1. YTi₂Ru₃ [P4/mmm, no. 123]: r2SCAN meta-GGA elastic constant (C11) 349 GPa, elastic constant (C12) 93.4 GPa, elastic constant (C13) 106 GPa, elastic constant (C33) 324 GPa, elastic constant (C44) 61.6 GPa, elastic constant (C66) 61.2 GPa
2. InF₃ [R3̄c, no. 167], In self-interstitial: HSE06 hybrid DFT (remark: further charges may be stable) transition level above valence band (+3/+2) 4.13 eV, transition level below conduction band (+3/+2) 2.33 eV, transition level above valence band (+2/+1) 4.39 eV, transition level below conduction band (+2/+1) 2.06 eV
3. Cs2LiRhH6 [P-3m1]: r2SCAN meta-GGA shear modulus 10.2 GPa, Young's modulus 25.6 GPa, Poisson ratio 0.26, density 3.79 g/cm³, hydrostatic bulk modulus 17.6 GPa, universal anisotropy index 2.3
4. BaGa₂O₄ [Cc, no. 9], conduction-band electrons: r2SCAN+SOC Seebeck coefficient at 300 K (doping 1e+18 per cm³) -373 μV/K, Seebeck coefficient at 300 K (doping 1e+19 per cm³) -186 μV/K, Seebeck coefficient at 300 K (doping 1e+20 per cm³) -55 μV/K
5. Sn₃TeSe₈ [R3̄m, no. 166]: r2SCAN+rVV10 shear modulus 16.6 GPa, Young's modulus 42.1 GPa, Poisson ratio 0.27, density 5.72 g/cm³, hydrostatic bulk modulus 24.0 GPa, universal anisotropy index 3.7
6. Sc₂Pt₉Ag [P4/mmm, no. 123]: r2SCAN meta-GGA permittivity at 633 nm (ε1) 11, permittivity at 633 nm (ε2) 26
7. film of Ru(101̄0) on LiF(100): r2SCAN+rVV10 shortest distance across 2.42 Å, interface dipole 1.76 eV
8. PtPd₂ [P3̄m1, no. 164]: HSE12s volume 14.9 Å³ per atom
9. PtSi₃P₂ [P1, no. 1], holes in the valence band: r2SCAN+SOC (remark: The undoped crystal's own electrons and holes change the coefficient by 10 μV/K or more up to 10¹⁹ per cm³ at 900 K, and the second set's often at heavier doping and lower temperature too. Those values hang on the gap, and on giving electrons and holes the same relaxation time. r2SCAN usually makes a gap too narrow. HSE06 gives these bands a gap of 1.00 eV) highest power factor over relaxation time (with a coefficient of at least 100 microvolt per K, 300 K) 10 ×10¹⁰ W/(m K² s)
10. Mg₃Cu₈Sn [R3m, no. 160]: r2SCAN meta-GGA shear modulus 41 GPa, Young's modulus 110 GPa
11. MnCoSn [I4mm, no. 107]: WC density of states within about 0.2 eV of the Fermi level 1.014 states/eV per atom, mean Fermi velocity 2.643 10⁵ m/s, spin polarisation near the Fermi level -54.77 %, largest spin moment on one atom 3.095 μB
12. Ni2CoSe4 [Cm]: G₀W₀@r2SCAN lifetime of electrons at 2 eV by G0W0 2.8 fs, inelastic mean free path of electrons at 2 eV by G0W0 0.7 nm, inelastic mean free path of electrons at 5 eV by G0W0 2.1 nm, lifetime of holes at 2 eV by G0W0 3.7 fs, inelastic mean free path of holes at 2 eV by G0W0 0.33 nm
13. HfCO₄ [P1, no. 1]: r2SCAN+rVV10 formation energy -2.58 eV per atom
14. La₂CuAg₃Sn₄ [P4̄m2, no. 115]: r2SCAN meta-GGA formation energy -0.44 eV per atom
15. RbMn(SeO4)2 [P-1]: HSE06 hybrid DFT calculated least direct gap 3.16 eV
16. CaCu5-type GdCo₅, Mössbauer hyperfine parameters of 155Gd: r2SCAN meta-GGA isomer shift against a source in SmPd3 (Gd) 0.19 mm/s, quadrupole coupling (Gd) 6.85 mm/s
17. Sr₂Ir₂Ga₃ [C2/m, no. 12]: r2SCAN meta-GGA unscreened plasma energy of free electrons 3.23 eV, least unscreened plasma energy over polarisations 2.45 eV, lowest plasmon 13.34 eV, plasmonic quality −ε1/ε2 at 633 nm 0.30, sunlight absorbed by an opaque piece 47 %, daylight through a 10 nm film 40 %
18. TiSi₂O₆ [C2/c, no. 15], P substitutional on Si: r2SCAN with HSE06 band edges transition level above valence band (+1/0) 4.22 eV, transition level below conduction band (+1/0) 1.00 eV
19. CsSrMnS4 [P21/m]: r2SCAN+rVV10 volume 27.3 Å³ per atom
20. MgₓZn₁₋ₓTe (x = 0.622) [F4̄3m, no. 216], disordered solid solution: r2SCAN+rVV10 volume 31.3 Å³ per atom
21. delta-MoN [P6₃mc, no. 186]: r2SCANh volume 9.9 Å³ per atom; vs lab value: volume = 10.01 Å³/atom (diffraction)
22. Y₃Mg₃Cu₂Ag [P6̄2m, no. 189]: r2SCAN meta-GGA formation energy -0.22 eV per atom
23. VB [I4₁/amd, no. 141], (110) surface plane, slab thickness = 4.2 Å: MACE-MPA-0 (machine-learned potential) surface energy 3.40 J/m²
24. Cs3H2Br [P-3m1]: r2SCAN+rVV10 quadrupole coupling size (Br) 16.7 MHz, highest NQR line (Br) 8.34 MHz